Task: estimate the r²SCAN+rVV10 result for C₁₆H₁₆N₄O₃ in P1̄.
Answer: formation energy from the elements -0.14 eV atom⁻¹

Q: What does r²SCAN+rVV10 give for Pnma PtSi(100) on I4/mmm Ba2ZrS4(001), fit 2 (remark: this method failed a lab check: work of separation)?
A: The ideal work of separation (W_sep) is 0.989 J/m².

Task: estimate the r²SCAN+U and HSE06 result for fluorite-type CoF₂.
Answer: ε_∞ 2.62, ionic contribution to the dielectric constant 5.64, refractive index (RI) 1.62, Δn 0.000, optical reflectivity at photon energies below E_g 0.056 and electronic polarizability 2.59 Å³ per formula unit
Measurements on CoF2 (P42/mnm) find a refractive index of 1.547 (at 589 nm, along c). Measurements on CoF2 (rutile, P42/mnm) find an electronic permittivity of 2.25 (single crystal, in the basal plane, 300 K, infrared reflectivity).

Q: What does SevenNet-0+D3(BJ) (machine-learned potential) give for K₂SrSnS₄ in I4̄2m?
A: The V/N is 26.0 Å3/atom.

Q: What does r2SCAN meta-GGA give for Ti₃Se₄ in C2/m?
A: The calculated density is 5.41 g/cm^3, the energy above the convex hull of competing phases is 11 meV per atom, the E_coh is 4.81 eV atom⁻¹ and the Fermi-level density of states is 0.41 per eV per atom.

Q: What does r2SCAN meta-GGA give for InScGe2O7 in C2?
A: The calculated density is 4.949 g/cm^3, the mean NN distance is 1.810 Å, the lattice parameter a is 6.658 Å, the unit-cell edge length b is 8.752 Å, the c-axis lattice parameter is 4.924 Å and the ∠(a, c) of the conventional cell is 102.8 °.

Q: What does r²SCAN+rVV10 with HSE06 band edges give for F on S's site in AuAsS in Pca21 (in the growth that favours it most)?
A: The formation energy E_f of the defect with charge +1 for a Fermi level at the top of the valence band is 1.45 eV, the formation energy E_f of the defect with charge 0 for a Fermi level at the top of the valence band is 2.05 eV, the formation energy E_f of the defect with charge -1 for a Fermi level at the top of the valence band is 2.38 eV, the formation energy E_f of the defect with charge -2 for a Fermi level at the top of the valence band is 3.23 eV and the formation energy E_f of the defect with charge -3 for a Fermi level at the top of the valence band is 4.28 eV.

Q: What does r2SCAN meta-GGA give for Sc₃Ni₂Zn in P4/mmm (-2.4% (100) biaxial strain)?
A: The mean density of states in a window of roughly ±0.2 eV centred on E_F is 0.589 states/eV per atom, the energy relative to the unstrained structure is 10.08 meV per atom and the avg. in-plane stress (+ = tension) is -3.733 GPa.

Q: What does HSE06 hybrid DFT give for C₁₃H₁₀CuN₂O₄ in P2₁?
A: The highest Cu on-site moment magnitude within atom-centered spheres is 0.77 μB.

Q: What does r2SCAN meta-GGA give for TlGeSe₃ in P2₁/c?
A: The magnetization M is 0.00 μB per atom.

Task: estimate the r²SCAN+rVV10 result for NaPuCl₆ in Fm3̄m.
Answer: magnetization M 0.00 μB per atom

Task: estimate the r²SCAN+rVV10 result for monoclinic AlNbO₄(001) with a tetragonal Nb₄N₅(100) overlayer (remark: this method failed a lab check: work of separation).
Answer: ideal work of separation (W_sep) 1.05 J/m²

Task: estimate the r²SCAN+rVV10 result for RbGeTaS5 in P-1.
Answer: number of electrons in occupied 3p states per S atom 4.6 and normalized first moment of the occupied S 3p projected density of states about the VBM -2.04 eV

Q: What does r²SCAN+U give for Mg₄Co₅Te₃O₁₈ in C2/c?
A: The separation of the two highest valence bands in the VBM spin channel is 0.00 eV.

Task: estimate the HSE06 hybrid DFT result for Au₇Pb in Fm3̄m.
Answer: formation energy from the elements 0.05 eV atom⁻¹

Task: estimate the r2SCAN meta-GGA result for Sr₄MgIn in P4/mmm.
Answer: minimum strontium–indium bond distance d_min 3.51 Å and minimum strontium–magnesium bond distance d_min 3.61 Å

Q: What does G0W0 from r²SCAN (with r²SCAN's spin-orbit coupling added) give for WAs₂S₂ in Pc?
A: The computed lowest direct G₀W₀ quasiparticle gap including SOC is 1.30 eV and the computed ΔE_g (direct minus fundamental, SOC-corrected G0W0) is 0.07 eV.

Q: What does HSE06 hybrid DFT give for Sc(OH)₃ in R3̄?
A: The computed E_gap is 7.16 eV.

Q: What does r²SCAN+rVV10 with HSE06 band edges give for cubic GeTe(100)/tetragonal SnO₂(100)?
A: The valence band lineup (GeTe measured from SnO₂) is 3.79 eV and the conduction band lineup (GeTe measured from SnO₂) is 1.21 eV.

Task: estimate the r2SCAN meta-GGA result for HfMnGa in P6₃/mmc.
Answer: magnitude of m_s(Mn) with SOC 3.50 μB

Task: estimate the r²SCAN+rVV10 with HSE06 band edges result for Va_F in SrTe₂F₁₀ in C2/c (Wyckoff site 8f, x = 0.06, y = 0.25, z = 0.55, optimal growth conditions for forming this defect) (remark: further charges may be stable).
Answer: formation energy E_f of the defect with charge +1 for a Fermi level at the top of the valence band -2.36 eV

Task: estimate the vdW-DF3-opt1 result for Hf₆Zn₅CoN₂ in R3̄m (distant pair).
Answer: mean density of states in a window of roughly ±0.4 eV centred on E_F 0.553 states/eV per atom

Task: estimate the r2SCAN meta-GGA result for Sc₇Ga₃N₂ in Cmmm.
Answer: absorption cross section per particle volume (C_abs/V) for a small sphere immersed in water, 400 to 700 nm 14 μm²/μm³ and absorption cross section per particle volume (C_abs/V) for a small sphere immersed in water, 700 to 1350 nm 3.7 μm²/μm³

Q: What does r²SCAN+rVV10 shifted to the HSE06 gap give for LiSr2LaTe4 in P2/m?
A: The real part of the refractive index at 589 nm with the electric field 49° off the a axis is 2.78, the refractive index n along [010] at λ = 589 nm is 2.81 and the refractive index at 30° from [001] at a wavelength of 589 nm is 2.87.